Simulation summary

r²SCAN+rVV10 gives LiHCO3 (lithium hydrogen carbonate) in P-1, No. 2 an electric field gradient Vzz at Li of -0.052 ×10²¹ V/m², an EFG asymmetry parameter η at the Li site of 0.79, an unsigned quadrupole coupling constant (QCC) of Li of 0.050 MHz, a Li NQR frequency ν_NQR (highest line) of 0.027 MHz, an electric field gradient Vzz at H of 2.05 ×10²¹ V/m² and an EFG asymmetry parameter η at the H site of 0.22.

r²SCAN+U predicts that Sc2NiBiO6 in R3, No. 146 has a B/G of 2.44, a P-wave velocity VP of 6.31 km s⁻¹, a shear wave velocity of 3.25 km s⁻¹, an average sound speed v_avg of 3.64 km s⁻¹, a T_Debye of 471 K and a minimum phonon thermal conductivity of 1.3 W/m·K.

r2SCAN meta-GGA predicts that an InPd2Y2(201) slab in P4/mbm, No. 127 (terminated by Pd over Y) has an electron work function of 3.56 eV.

HSE06 hybrid DFT predicts that CrCaRbO4 in P2_1/m, No. 11 has a maximum magnitude of the atomic-sphere moment μ(Cr) of 0.76 Bohr magnetons.

r2SCAN meta-GGA gives Na2TcF6 in P-3m1 an energy above hull (E_hull) of 85 meV per atom, a cohesive energy per atom of 4.23 eV per atom and a D_calc of 3.71 g/cm^3.

r2SCAN meta-GGA gives Al2Au2Sr in P4/nmm, No. 129 a superconducting Tc for a Coulomb pseudopotential of 0.10 of 1.2 K and a superconducting Tc for a Coulomb pseudopotential of 0.16 of 0.37 K.

GGA-PBEsol predicts that Ba2PtCu in R3m has a bulk modulus B0 of 20 GPa.

r²SCAN+rVV10 predicts that LuNaCl4 in Pbcn, No. 60 has a band-gap shift per unit pressure of -70.1 meV/GPa, a computed ∂Eg/∂(ln V) of 1.55 eV, a computed volume deformation potential of the minimum direct band gap of 1.53 eV and a bulk modulus under hydrostatic loading of 22.1 GPa.

r2SCAN meta-GGA predicts that ZnAu2Ba3 in P4/mmm, No. 123 has an electronic density of states at the Fermi level N(EF) of 0.87 per eV per atom.

r2SCAN meta-GGA gives X1-lutetium monosilicate (300 K) a κ_lat of 3.8 W/m·K, a lattice contribution to thermal conductivity in the isotopically pure limit of 3.8 W/m·K, a lattice thermal conductivity including grain-boundary scattering (100 nm grains) of 2.6 W/m·K, a lattice thermal diffusivity of 1.5 mm²/s, an isochoric heat capacity per unit volume of 2.46 MJ/(m³ K) and a mode-heat-capacity-weighted average anharmonic linewidth as a percentage of frequency of 2.0. Experiment gives Lu2SiO5 (monoclinic C, C2/c) a thermal conductivity of 5.3 W/(m K) (single crystal).

r2SCAN meta-GGA predicts that Ni4Y3Ca3 in Amm2, No. 38 has an electronic density of states at the Fermi level N(EF) of 0.71 per eV per atom.

PBEsol+DMFT predicts that PtFeMnTi in Pmmm, No. 47 (+1.2% [001] uniaxial strain) has a largest persistent d-electron local moment in the paramagnet of 3.215 Bohr magnetons and an instantaneous d-shell moment (maximum over sites) of 3.448 Bohr magnetons.

r2SCAN meta-GGA gives ThGeO4 (thorium orthogermanate) in I4_1/a, No. 88 a modulus of rigidity of 70.9 GPa, a Young's modulus (Y) of 189 GPa, a Poisson's ratio of 0.33, a D_calc of 7.99 g/cm^3, a bulk modulus under hydrostatic loading of 188 GPa and a universal elastic anisotropy index of 0.40. When ThGeO4 (I41/a) is measured, the density is 8.05 g/cm³ (scheelite (α), X-ray density) and the bulk modulus is 186 GPa (powder, synchrotron XRD in diamond-anvil cell).

r2SCAN meta-GGA gives Hf2EuN3 in P-3m1, No. 164 a magnetic moment per atom of 1.15 μB/atom.

DFT-LDA predicts that CH3F in P2_1/c, No. 14 has a V/N of 7.8 Å^3/atom.

r²SCAN+rVV10 gives K2NaH2IO6·4H2O in P-1, No. 2 an occupation n_2p per O atom of 5.0 and a DOS-weighted average of E − E_VBM over occupied O 2p states of -2.66 eV.

r2SCAN meta-GGA predicts that Ti3Pd2Si3 in Cmcm has a mean net atomic charge of Ti from Bader analysis of 1.34 e, a mean net atomic charge of Pd from Bader analysis of -1.21 e and a mean net atomic charge of Si from Bader analysis of -0.53 e.

GGA-PBEsol gives SnBaS3 in R-3c, No. 167 a G_VRH of 12.23 GPa, a Hill Young's modulus EH of 34.45 GPa, an elastic modulus C11 of 95.39 GPa, an elastic modulus C12 of 62.17 GPa and an elastic modulus C13 of 42.93 GPa.

r²SCAN+rVV10 shifted to the HSE06 gap gives KTl2TmCl6 in R-3 (remark: 4f levels left out) a direct absorption onset at α = 1 μm⁻¹ of 5.20 eV, a computed onset–gap separation (E_onset − E_gap) of 0.11 eV, a direct absorption onset at α = 10 μm⁻¹ of 5.50 eV, an α_dir(589 nm) of 0.00 per μm and a maximum theoretical PV efficiency for a 0.5-micrometer-thick absorber (direct absorption only) of 0.0 %.

r2SCAN meta-GGA predicts that FeMoGe in F-43m, No. 216 has a bulk modulus under hydrostatic loading of 219 GPa.

r2SCAN meta-GGA gives MgVRhIr in P4mm a magnetic Curie temperature of 159 K, a mean-field estimate of the ordering temperature of 365 K, an asymptotic Curie temperature of 365 K and a spin wave (SW) bandwidth WSW of 371 meV.

r²SCAN+U predicts that FeCo2F8 in Fmm2, No. 42 has a largest spin magnetic moment in an atom-centered sphere of 4.02 Bohr magnetons.

r²SCAN+rVV10 gives BaAgCmTe3 in Cmcm, No. 63 an electron effective mass along [100] of 0.42 m0, a b-axis electron effective mass of 0.98 m0 and an electron effective mass along c of 1.0 m0.

r²SCAN with HSE06 band edges gives Ge vacancy in MgGe2O5 in P-1 (site 2i at 0.31 0.68 0.76) (remark: further charges may be stable) an unpaired electron number in the q = +2 state of 0.00, an unpaired electron number in the q = +1 state of 1, an unpaired electron number in the q = 0 state of 0.00, an unpaired electron number in the q = -3 state of 1 and an unpaired electron number in the q = -4 state of 0.00.

r2SCAN meta-GGA gives CuPt4Nb5 in P4/mmm, No. 123 a density of states at the Fermi level with spin-orbit coupling of 0.61 per eV per atom and an atomization energy per atom with SOC of 6.16 eV per atom.

r2SCAN meta-GGA gives Ca2RuO4 in Pbam a D_calc of 4.72 g/cm^3 and a cohesive energy per atom of 5.53 eV per atom.

HSE06 with spin-orbit coupling where it matters, at 300 K predicts that ZnBeSi2P4 in I-4, No. 82 has a HSE06 hole DOS mass of 0.96 m0.

r²SCAN+SOC predicts that p-type transport in Zn2Ag2TeO6 in C2/m, No. 12 (remark: The undoped crystal's own electrons and holes change the coefficient by 10 μV/K or more up to 10¹⁸ per cm³ at 900 K, and the second set's often at heavier doping and lower temperature too. Those values hang on the gap, and on giving electrons and holes the same relaxation time. r2SCAN usually makes a gap too narrow. HSE06 gives these bands a gap of 2.12 eV) has a maximum power factor divided by relaxation time at room temperature of 9.9 ×10¹⁰ W/(m K² s), a maximum power factor divided by relaxation time at 600 K of 21 ×10¹⁰ W/(m K² s) and a maximum power factor divided by relaxation time at 900 K of 29 ×10¹⁰ W/(m K² s).

r2SCAN meta-GGA predicts that the 121Sb Mössbauer spectrum of NiCa2SbO6 in P2_1/m, No. 11 has a δ(Sb) relative to InSb of 8.10 mm/s, a Sb quadrupole interaction eQV_zz of -4.45 mm/s, an electric field gradient Vzz at Sb of 10.1 ×10²¹ V/m² and an EFG asymmetry parameter η at the Sb site of 0.85.

r²SCAN+rVV10 gives Mg4Te3Se in P-4m2, No. 115 a mean Mg Bader volume of 7.4 Å³, a mean Te Bader volume of 57.9 Å³ and a mean Se Bader volume of 47.8 Å³.

r2SCAN meta-GGA predicts that Sr3La(CN2)2F5 in Cm has a bulk modulus B0 of 83 GPa.

r2SCAN meta-GGA predicts that monoclinic Al13Co4 in C2/m, No. 12 has a 3d-projected local density of states at the Fermi level per eV per cobalt atom of 0.50 and a 3p-projected local density of states at the Fermi level per eV per aluminum atom of 0.18.